Calculated properties

crystal & space group & case & theory & remark & result & measured \\
\hline
monoclinic TaWSe$_{4}$ & C2/m & +3% biaxial strain in the (100) plane & TPSS & - & calculated band gap 0.00 eV & - \\
hexagonal SnCu$_{2}$Sb & P-6m2 & - & PBE & - & volume 19.7 Å³ per atom & - \\
TaMoN & P3m1 & - & PET-OMAD-S (machine-learned potential) & - & shear modulus (Hill average) 102.3 GPa; Young's modulus (Hill average) 273.2 GPa; elastic constant C11 396.9 GPa; elastic constant C12 179.0 GPa; elastic constant C13 225.7 GPa; elastic constant C33 450.9 GPa & - \\
tetragonal LiAlSi & P4/nmm & - & PBEsol & doubtful & Drude plasma energy (along c) 1.145 eV & - \\
rhombohedral octalithium plumbate & R-3 & -0.8% uniaxial strain along [0001] & r2SCAN & - & calculated smallest direct gap 3.237 eV & - \\
tetragonal CoNi$_{4}$Zn$_{2}$Al$_{3}$ & P4/mmm & no spin & r2SCAN & - & volume 11.6 Å³ per atom & - \\
rhombohedral RBBF & R32 & - & HSE06 & - & calculated least direct gap 7.73 eV; density 2.88 g/cm³; energy above competing phases -37 meV/atom & optical gap = 8.18 eV (UV absorption edge) \\
cubic AcGaO$_{3}$ & Pm-3m & - & HSE06 & - & calculated least direct gap 5.04 eV & - \\
B$_{2}$Li$_{2}$O$_{5}$Zn & No. 4 & - & HSE06 & - & calculated least direct gap 6.52 eV; density 3.77 g/cm³; energy above competing phases 36 meV/atom & - \\
trigonal Ti$_{5}$As$_{6}$ & P-31m & - & a learned potential, harmonic, on a structure that the potential relaxed and DFT didn't & - & lowest optical phonon at Γ (negative if imaginary) by a learned potential 104 cm⁻¹; highest phonon at Γ without the LO shift by a learned potential 326 cm⁻¹; lowest phonon among the waves that double the cell (negative if imaginary) by a learned potential 66 cm⁻¹; most imaginary phonon (negative, or 0 if there is none) by a learned potential 0 cm⁻¹; top of the phonon spectrum by a learned potential 326 cm⁻¹; mean phonon frequency by a learned potential 192 cm⁻¹ & - \\
hexagonal LaNiIn & P-62m & - & r2SCAN & - & density 7.74 g/cm³; cohesive energy 4.16 eV/atom; states at Fermi level 0.94 per eV per atom & - \\
monoclinic TlScZrS$_{6}$ & C2/m & - & r2SCAN+rVV10 & - & density 4.49 g/cm³; cohesive energy 4.77 eV/atom & - \\